DFT results

PET-OMat-S (machine-learned potential) predicts that TiWN (P3m1) has a lowest zone-centre optic mode frequency (negative when imaginary) of 145.8 cm^-1.
r²SCAN predicts that hexagonal close-packed Zr has a lowest zone-centre optic mode frequency (negative when imaginary) of 90.18 cm^-1.
rev-vdW-DF2 gives BN (P-6m2) (+3% biaxial strain in the (0001) plane) a lowest zone-centre optic mode frequency (negative when imaginary) of 58.89 cm^-1.
r²SCAN predicts that HfTi2N3 (I4/mmm) has a lowest zone-centre optic mode frequency (negative when imaginary) of 162.7 cm^-1.
PET-OMAD-S (machine-learned potential) predicts that NaLaO2 (R-3m) has a lowest zone-centre optic mode frequency (negative when imaginary) of 109.2 cm^-1.
GGA-PBEsol predicts that ordered W0.5Mo0.5Si2 (Cmmm) has a lowest zone-centre optic mode frequency (negative when imaginary) of 176.2 cm^-1, a dimensionless electron–phonon coupling λel-ph of 0.090 and a mean free path le of conduction electrons at 300 K of 39.51 nm.
PET-OMAD-S (machine-learned potential) gives B3 AlP (+0.8% biaxial strain in the (110) plane) a lowest zone-centre optic mode frequency (negative when imaginary) of 424.0 cm^-1, an average lattice thermal conductivity at 300 K of 83.89 W/(m·K) and an average κL at 300 K (isotopically pure) of 83.89 W/(m·K). In the lab, unstrained AlP (zincblende, F-43m) shows a thermal conductivity of 0.9 W/(cm K).
GGA-PBEsol predicts that SiC (P3m1) has a lowest zone-centre optic mode frequency (negative when imaginary) of 163.2 cm^-1, an average lattice thermal conductivity at 300 K of 402.5 W/(m·K), a κph(300 K) perpendicular to the c axis of 434.9 W/(m·K), a c-axis κ_lat at 300 K of 337.9 W/(m·K) and an average κL at 300 K (isotopically pure) of 454.8 W/(m·K). In the lab, SiC (4H, P63mc) shows a thermal conductivity of 345 W/(m K) (single crystal, along c, 300 K, semi-insulating). In the lab, SiC (6H, P63mc) shows a thermal conductivity of 490 W/(m K) (single crystal, in the basal plane, 300 K, high purity). In the lab, SiC (hexagonal (4H/6H)) shows a thermal conductivity of 500 W/(m K).
GGA-PBEsol predicts that HfW3Al2C2 (P3m1) has a lowest zone-centre optic mode frequency (negative when imaginary) of 60.12 cm^-1, an ab-plane electron-phonon resistivity at 300 K of 18.95 uOhm cm, a phonon contribution to the c-axis resistivity at 300 K of 461.9 uOhm cm, a dimensionless electron–phonon coupling λel-ph of 0.383 and a mean free path le of conduction electrons at 300 K of 6.858 nm.
PET-MAD-S 1.6 (machine-learned potential) predicts that TiCuAl2 (P-6m2) has a lowest zone-centre optic mode frequency (negative when imaginary) of 123.6 cm^-1.
PET-OMat-S (machine-learned potential) predicts that Ag2Cu3Al3 (C2/m) has a lowest zone-centre optic mode frequency (negative when imaginary) of -67.11 cm^-1.
GGA-PBEsol predicts that NiRhAl2 (P4/mmm) has a lowest zone-centre optic mode frequency (negative when imaginary) of 154.2 cm^-1, an ab-plane electron-phonon resistivity at 300 K of 9.256 uOhm cm, a phonon contribution to the c-axis resistivity at 300 K of 11.39 uOhm cm, a dimensionless electron–phonon coupling λel-ph of 0.266 and a mean free path le of conduction electrons at 300 K of 17.84 nm.
LDA gives PdHg2 (P4/mmm) a lowest zone-centre optic mode frequency (negative when imaginary) of 48.58 cm^-1.
r²SCAN predicts that ZrN (P6_3/mmc) has a lowest zone-centre optic mode frequency (negative when imaginary) of 174.4 cm^-1, an ab-plane electron-phonon resistivity at 300 K of 34.61 uOhm cm, a phonon contribution to the c-axis resistivity at 300 K of 9.378 uOhm cm, a dimensionless electron–phonon coupling λel-ph of 0.423 and a mean free path le of conduction electrons at 300 K of 8.091 nm. As measured, ZrN (Fm-3m) has an electron–phonon coupling constant of 0.6266 (by McMillan's formula). As measured, ZrN (rock-salt, Fm-3m) has a resistivity of 13.6 μΩ cm (bulk, approximate).
r²SCAN gives white tin (Sn) a lowest zone-centre optic mode frequency (negative when imaginary) of 49.25 cm^-1.
GGA-PBEsol gives L12 Pd3Sn a lowest zone-centre optic mode frequency (negative when imaginary) of 114.3 cm^-1.